formula	space group	system	theory	remark	result	observed
Sr3Ca2Bi3	P6_3/mcm	-	r2SCAN+rVV10	-	plasma frequency 0.39 eV; rms band velocity at the Fermi level 3.11 ×10⁵ m/s; smallest principal plasma frequency 0.28 eV; plasma frequency along the direction where it is highest 0.54 eV; ρλ product along the best axis 661 ×10⁻¹⁶ Ω m²; spin polarization of the current -44 %	-
RhNi2Te6	P-31m	(11-20) facet, 13.4 Å thick layer	optPBE-vdW	-	work function φ 5.05 eV	-
praseodymium indate	Pnma	Fe dopant on an In site	r2SCAN with HSE06 band edges	4f levels left out	E(+1/+2) - E_VBM 1.10 eV; E_CBM - E(+1/+2) 3.10 eV; E(0/+1) - E_VBM 1.39 eV; E_CBM - E(0/+1) 2.82 eV; E(−1/0) - E_VBM 3.41 eV	-
CaAgAu2Ga2	P-3m1	(10-10) facet, outermost layer half a plane of CaAg, subsurface AuGa	DFT-r2SCAN	-	isotropic surface stress f (tensile positive) 0.9 N/m	-
Ca2LaSbO6	P2_1/c	(10-1) facet, outermost layer O, subsurface O, O and Ca2LaSb, from the bulk band edges	DFT-r2SCAN	-	surface electron affinity 1.56 eV	-
PaCo3P	I4mm	-	DFT-r2SCAN	-	6d orbital population per Pa atom (occupied states) 3.4; Pa 6d-band center vs. EF (occupied states) -3.23 eV; 5f orbital population per Pa atom (occupied states) 1.7; Pa 5f-band center vs. EF (occupied states) -1.48 eV; 3d orbital population per Co atom (occupied states) 7.9; Co 3d-band center vs. EF (occupied states) -1.96 eV	-
InGa2PAs2	P3m1	-	DFT-HSE06	-	computed Eg (direct) 0.844 eV	-
Cu6CoO8	Fm-3m	-	r2SCAN+U	-	logarithmic volume derivative of the magnetic moment 0.46	-
KZnBe3F9	P-6c2	-	DFT-r2SCAN	-	electron effective mass m* 0.66 mₑ	-
Hf2MoAu	P4/mmm	-	HSEsol	-	lowest optical-branch frequency at the BZ center (negative for an imaginary mode) 73.41 cm⁻¹	-
Ba4RhSbO8	Cmmm	electrons	r2SCAN with spin–orbit coupling	The undoped crystal's own electrons and holes change the coefficient by 10 μV/K or more up to 10¹⁹ per cm³ at 600 K and up to 10¹⁹ at 900 K, and the second set's often at heavier doping and lower temperature too. Those values hang on the gap, and on giving electrons and holes the same relaxation time. r2SCAN usually makes a gap too narrow. HSE06 gives these bands a gap of 1.84 eV	300 K Seebeck coefficient when doped to 1e+18 carriers per cubic centimeter -567 μV/K; 300 K Seebeck coefficient when doped to 1e+19 carriers per cubic centimeter -369 μV/K; 300 K Seebeck coefficient when doped to 1e+20 carriers per cubic centimeter -172 μV/K; 300 K Seebeck coefficient when doped to 1e+21 carriers per cubic centimeter -27 μV/K	-
CuNi2SeS2	Cmc21	-	DFT-r2SCAN	-	DOS at EF 0.61 per eV per atom	-
amorphous Ge21Te58Se21	-	-	r2SCAN with HSE06's shift	a learned potential made the glass	index of refraction (n) for 1550 nm light 3.908	-
YRhZn	P-62m	-	DFT-r2SCAN	-	N(E) within ~0.2 eV of EF 0.490 states/eV per atom	-
MoRu7	P-6m2	for T = 600 K	DFT-r2SCAN	-	force from third-order IFCs as % of that from second-order IFCs at classical thermal displacements 18; percent 4-phonon contribution to τ⁻¹ of heat-carrying phonons 27; 100 × κC/(κP + κC) 2	-
Ti4GeC2P	P-6m2	neutral Ge interstitial, 32-atom cell	BEEF-vdW	-	N(E) within ~0.4 eV of EF 0.441 states/eV per atom	-
I4/mmm TiAl3(101)/Pmn2_1 Cu2CdSiS4(010) junction	-	-	r2SCAN+rVV10	this method failed a lab check: work of separation	work of interfacial separation 1.45 J m⁻²	-
lanthanum oxyorthosilicate	C2/c	Cl dopant on an O site, 4e site at (0, 0.25, 0.25), most favorable growth conditions for the defect	r2SCAN with HSE06 band edges	further charges may be stable	defect formation energy at mid-gap 0.46 eV	-
glassy S0.47Ge0.38Te0.15	-	-	r2SCAN with HSE06's shift	a learned potential made the glass	index of refraction (n) for 1550 nm light 2.753	-
LiNiO2	C2/m	-	DFT-HSE06	-	computed E_gap 2.15 eV	LiNiO2 (R-3m): band gap = 0.4 eV (powder)
PdPtBi4	P4/mmm	-	r2SCAN+rVV10	-	imaginary part of the dielectric constant due to interband transitions at 0.5 eV 127; imaginary part of the dielectric constant due to interband transitions at 0.75 eV 73; imaginary part of the dielectric constant due to interband transitions at 1 eV 33; imaginary part of the dielectric constant due to interband transitions at 1.25 eV 19; imaginary part of the dielectric constant due to interband transitions at 1.5 eV 14; imaginary part of the dielectric constant due to interband transitions at 2 eV 17	-
BaGeB2S6	P1	-	DFT-r2SCAN	signs depend on the cell's orientation	electro-optical coefficient r22 -3.43 pm/V; electro-optical coefficient r31 2.25 pm/V; electro-optical coefficient r53 2.18 pm/V; electro-optical coefficient r11 -2.11 pm/V; electro-optical coefficient r12 1.62 pm/V; electro-optical coefficient r61 1.57 pm/V	-
KTa0.75Nb0.25O3/Ba0.5Pb0.5Hf0.75Ti0.25O3 grown on PrScO3(001)	-	-	a dielectric-dependent hybrid with spin–orbit coupling	this method failed a lab check: barrier for electrons	barrier height for electrons going from KTa0.75Nb0.25O3 to Ba0.5Pb0.5Hf0.75Ti0.25O3 0.901 eV	-
In3CrF6	R-3	(01-12) facet, outermost layer In, subsurface F	r2SCAN+U	-	perpendicular relaxation of the outermost indium atoms away from the slab's central plane -0.35 angstrom	-